Computed values

| Formula | Space group | System | lab value | Theory | Remark | Result |
|---|---|---|---|---|---|---|
| Ca4InSi | C2/c | - | - | r2SCAN meta-GGA | - | calculated band gap 0.0 eV |
| Zr2Hf3Ge3 | P6_3/mcm, hexagonal | - | - | r2SCAN meta-GGA | - | permittivity at 633 nm (ε1) 9.4; permittivity at 633 nm (ε2) 23 |
| hexagonal magnesium(0001) with a cubic iron(110) overlayer | - | - | - | r²SCAN+rVV10 | - | work of separation 2.68 J/m²; shortest distance across 2.57 Å; contact potential 1.16 eV |
| InHfPd2 | Fm-3m, cubic | - | a = 6.53 Å (polycrystal, powder XRD) | MS2 | - | lattice constant a 6.503 Å |
| RuBaO4F | P-1, triclinic | (001) surface, outermost layer O, subsurface F | - | r2SCAN meta-GGA | - | outer atoms move out from slab middle (O) -0.15 Å |
| barium thioaluminate | Cccm, orthorhombic | evaluated at temperature T = 300 K | - | r²SCAN+rVV10 | - | median free path (heat carriers) 18 nm; median speed (heat carriers) 2.6 km/s; median lifetime (heat carriers) 6.5 ps |
| Ba2ZnMoO6 | Fm-3m | - | - | r2SCAN meta-GGA | - | rms displacement along one axis at 298 K (Ba) 0.079 Å; rms displacement along one axis at 298 K (Zn) 0.082 Å; rms displacement along one axis at 298 K (Mo) 0.059 Å; rms displacement along one axis at 298 K (O) 0.086 Å |
| YLuO3 | C2, monoclinic | - | - | r2SCAN meta-GGA | - | energy above hull 3 meV/atom; cohesive energy 7.26 eV/atom; density 7.19 g/cm³ |
| Lu(TeO3)F | P21/m | - | - | r2SCAN meta-GGA | - | electron mass (along b) 1.0 m_e; electron mass (at 24° from [101]) 1.2 m_e; electron mass (along [10−1]) 4.6 m_e |
| NpLiF4 | C2/c, monoclinic | - | - | r²SCAN+U | - | nearest neighbours (Li–F) 1.89 Å; nearest neighbours (Np–F) 2.38 Å |
| Sn3PdRh5 | P6_3/mcm, hexagonal | - | - | r2SCAN meta-GGA | - | mean Bader basin volume (Rh) 16.5 Å³; mean Bader basin volume (Pd) 16.0 Å³; mean Bader basin volume (Sn) 15.0 Å³ |
| CaSb2Te4 | R-3m, rhombohedral | - | - | r²SCAN+rVV10 shifted to the HSE06 gap | - | calculated onset above band gap 0.21 eV; onset of direct absorption at 10 per μm 1.41 eV; direct absorption at 589 nm 38 per μm; efficiency of an ideal solar cell 0.5 μm thick by direct absorption 24.9 % |
| ZrBi6O12 | R-3, rhombohedral | - | - | r2SCAN meta-GGA | - | mean Bader charge (Bi) 2.02 e; mean Bader charge (Zr) 2.67 e; mean Bader charge (O) -1.23 e |
| KNdGeS4 | P21 | - | - | r²SCAN+rVV10 | 4f levels left out | spontaneous polarisation 9.1 μC/cm²; switching barrier upper bound 5.8 meV/atom; polar well depth upper bound 5.8 meV/atom; ideal switching field upper bound 6.1 MV/cm; non-polar reference's energy above the crystal 5.8 meV/atom |
| TcPbTl2Cl8 | P-1, triclinic | - | - | r²SCAN+rVV10 | - | net magnetic moment 0.0 μB per atom |
| Bi2Ca3Sr2O2 | P-4m2, tetragonal | - | - | mBEEF | - | mean electron effective mass 0.20 electron masses |
| CoZnMg14O16 | P4/mmm, tetragonal | - | - | HSE06 hybrid DFT | - | sizes of the largest moments within atomic spheres (Co) 2.61 μB |
| CrGe2F6 | P-1 | - | - | LDA+U | - | largest spin moment on one atom 3.721 μB |
| BaCoF5 | C2/m | - | - | r²SCAN+U | - | elastic constant (C44) 52.0 GPa; elastic constant (C55) 26.7 GPa; elastic constant (C66) 24.0 GPa; elastic constant (C15) 18.1 GPa; elastic constant (C25) -11.1 GPa; elastic constant (C35) -13.5 GPa |
| Al2Ni3Ca | P6/mmm, hexagonal | - | - | r2SCAN meta-GGA | - | field gradient Vzz (Ca) 1.51 ×10²¹ V/m²; field gradient's asymmetry (Ca) 0.00; quadrupole coupling size (Ca) 1.49 MHz; highest NQR line (Ca) 0.319 MHz; field gradient Vzz (Ni) 1.93 ×10²¹ V/m²; field gradient's asymmetry (Ni) 0.12 |
| CoCuK2F6 | P4/mmm, tetragonal | - | - | r²SCAN+U | - | states at the Fermi level 0.10 per eV per atom |
| YLa4As5 | I4/m, tetragonal | - | - | r²SCAN+rVV10 | - | elastic constant (C11) 157 GPa; elastic constant (C12) 39.0 GPa; elastic constant (C13) 25.0 GPa; elastic constant (C33) 170 GPa; elastic constant (C44) 33.7 GPa; elastic constant (C66) 47.8 GPa |
| wurtzite AlN | P63mc | - | band gap 5.9 eV (wurtzite, 300 K) | PBE+D3 | - | calculated least direct gap 4.21 eV |
| Zr2TeI2 | P-62c, hexagonal | (0001) surface | - | r²SCAN+rVV10 | - | surface energy 0.1 J/m² |